Computed values

Crystal	Space group	System	Theory	Result	experiment
zircon (ZrSiO4)	-	fluorine–nitrogen defect pair (F_O–N_O)	hybrid DFT (HSE06)	double donor level (+2/+1) above Ev 1.14 eV; double donor level (+2/+1) below Ec 5.31 eV; donor level (+1/0) above Ev 2.08 eV; donor ionization energy (+1/0) 4.37 eV	-
Ba3P4(100) (Fdd2)/SrIn2O4(100) (Pnma) interface	-	-	r2SCAN+rVV10	shortest nearest-neighbour distance across the interface 1.65 Å	-
Pr2S5Th	Pnma, orthorhombic	-	DFT (r2SCAN)	cell volume per atom 24.0 Å³/atom	-
CeAu2Cd	Fm-3m	-	DFT (r2SCAN)	density of states within about 0.2 eV of the Fermi energy 0.926 states/eV per atom; spin polarisation near the Fermi level 20.80 %; largest single-site spin moment (m_max) 0.977 μ_B	-
CrSi3Ti4	I4/mcm, tetragonal	-	DFT (r2SCAN)	fractional change in magnetic moment per fractional change in volume 3.80; K 141 GPa	-
lithium triniobate	P2_1/c, monoclinic	-	hybrid DFT (HSE06)	calculated minimum vertical gap between the valence and conduction bands 4.68 eV; calculated SOC-corrected band gap 4.63 eV	band gap 3.76 eV (powder, diffuse reflectance), band gap 3.71 eV (powder, diffuse reflectance)
Cu3SiSr2	Pmm2, orthorhombic	-	DFT (r2SCAN)	real part of the dielectric function at 633 nm -6.3; imaginary part of the dielectric function at 633 nm 12	-
C2CuO6Sr	P-1, triclinic	-	DFT (r2SCAN)	Cu magnetic moment 0.70 μ_B	-
PtSb2Zr6	P-62m, hexagonal	-	DFT (PBEsol)	lowest zone-centre optic mode frequency (negative when imaginary) 95.91 cm-1	-
Ba3LaS6Sc	R-3c, rhombohedral	-	r2SCAN+rVV10	me* (∥ ab) 6.7 m0; effective mass of electrons along the crystallographic c axis 0.53 m0	-
C2GaMo5	Immm, orthorhombic	-	DFT (r2SCAN)	total magnetic moment per atom 0.00 Bohr magnetons per atom	-
Cl6K3Pu	R-3, rhombohedral	-	r2SCAN+U	energy above the convex hull 27 meV atom⁻¹; calculated density 2.72 g/cm3	-
Ba2InAlTe5	Cmc21	-	r2SCAN+rVV10	per-atom electron population of the occupied Te(5s) states 1.8; occupied Te 5s band center relative to the valence band maximum -10.24 eV; per-atom electron population of the occupied Te(5p) states 4.8; occupied Te 5p band center relative to the valence band maximum -1.64 eV	-
As7GaIn6	R3, rhombohedral	in the unit cell of In6GaP7	GW (G₀W₀@r2SCAN)	calculated Eg (direct) 1.089 eV	-
Br2Cs3I5Pb2	I4/mmm, tetragonal	-	r2SCAN+rVV10	enthalpy of formation -1.31 eV/atom	-
In4NaO14Ru3	C2, monoclinic	-	hybrid DFT (HSE06)	calculated minimum vertical gap between the valence and conduction bands 2.04 eV	-
Ga2SeTe3Zn	P1, triclinic	free carriers (electrons)	r2SCAN with spin–orbit coupling	Seebeck coefficient at 900 K and a carrier concentration of 1e+18 cm⁻³ -530 uV/K; Seebeck coefficient at 900 K and a carrier concentration of 1e+19 cm⁻³ -341 uV/K; Seebeck coefficient at 900 K and a carrier concentration of 1e+20 cm⁻³ -196 uV/K; Seebeck coefficient at 900 K and a carrier concentration of 1e+21 cm⁻³ -100 uV/K	-
As2CdF13H	P2_1/c, monoclinic	interstitial hydrogen	r2SCAN with HSE06 band edges	transition level (+1/-1) above Ev 4.78 eV; transition level (+1/-1) below Ec 2.21 eV	-
As2GeRu3Sc3	P-62m, hexagonal	-	DFT (r2SCAN)	minimum ruthenium–germanium bond distance d_min 2.48 Å; minimum ruthenium–arsenic bond distance d_min 2.59 Å; minimum scandium–germanium bond distance d_min 2.75 Å	-
CaIn3Sn2	Cmmm, orthorhombic	-	DFT (r2SCAN)	unscreened Drude plasma frequency ħω_p 6.14 eV; minimum Drude plasma frequency over polarization directions 5.83 eV; lowest plasmon frequency 11.97 eV; plasmonic figure of merit −ε′/ε″ at 633 nm 1.6; αs (opaque sample) 17 %; T_lum (film thickness 10 nm) 16 %	-
chalcopyrite BeGeN2	-	-	MACE-MPA-0 (machine-learned potential)	incompressibility 198 GPa	-
Al2CaGa	Pnma, orthorhombic	-	DFT (r2SCAN)	ε2^inter(3 eV) 21; ε2^inter(5 eV) 5.7	-
ordered Sc0.2Ga0.4Al0.4N	R3m, rhombohedral	+1% (0001) biaxial strain	DFT (PBEsol)	lowest zone-centre optic mode frequency (negative when imaginary) 67.21 cm-1	-
C9H10Br2N2O3	P-1, triclinic	-	r2SCAN+rVV10	C45 1.3 GPa; C46 1.3 GPa; C56 1.0 GPa	-
KNbO8V2	Pnma, orthorhombic	-	DFT (r2SCAN)	density-of-states mass of conduction electrons 4.9 m0; conduction-band effective DOS at room temperature 2.7e+20 per cm³; splitting between the lowest and second-lowest conduction bands 0.00 eV; hole effective mass 10 m0; hole density-of-states effective mass 15 m0; effective density of states in the valence band at room temperature 1.5e+21 per cm³	-
CoIrSc2	Fm-3m, cubic	-	MACE-MPA-0 (machine-learned potential)	enthalpy of formation -0.71 eV/atom	-
MnO8Se2Sr	R-3, rhombohedral	-	r2SCAN+U shifted to the HSE06 gap	n⊥c (λ = 589 nm) 1.83; real part of the refractive index for E ∥ c at 589 nm 1.79	-
Cl6CsOsTl	C2, monoclinic	-	r2SCAN+rVV10 shifted to the HSE06 gap	refractive index extrapolated to infinite wavelength 1.97; electronic part of the relative permittivity (εel) 3.87; long-wavelength refractive-index anisotropy 0.257; birefringence at a wavelength of 589 nm 1.173; direct-transition absorption onset at α = 1 × 10⁴ cm⁻¹ 1.45 eV; calculated E_onset − Eg 0.03 eV	-
BrF2In	C2/m, monoclinic	-	an optimally tuned hybrid (PBE-based, with a spin-orbit correction)	calculated Eg^dir − Eg (optimally tuned hybrid) 0.13 eV	-
C12H10CuN12	P-1, triclinic	+0.75% (001) biaxial strain	rVV10	largest single-site spin moment (m_max) 0.617 μ_B; ΔE vs. the undeformed cell 0.107 meV atom⁻¹; ⟨σ∥⟩ (tension positive) 0.160 GPa	-
GeNi3Zn2	Cmmm, orthorhombic	-	DFT (r2SCAN)	per-atom electron population of the occupied Ge(4p) states 3.3; Ge 4p-band center vs. EF (occupied states) -4.93 eV	-
Cu2F9InRb3	C2/m, monoclinic	-	r2SCAN+U	per-atom electron population of the occupied In(5p) states 0.5; In 5p-band center vs. EF (occupied states) -6.78 eV; per-atom electron population of the occupied F(2p) states 5.7; F 2p-band center vs. EF (occupied states) -5.21 eV	-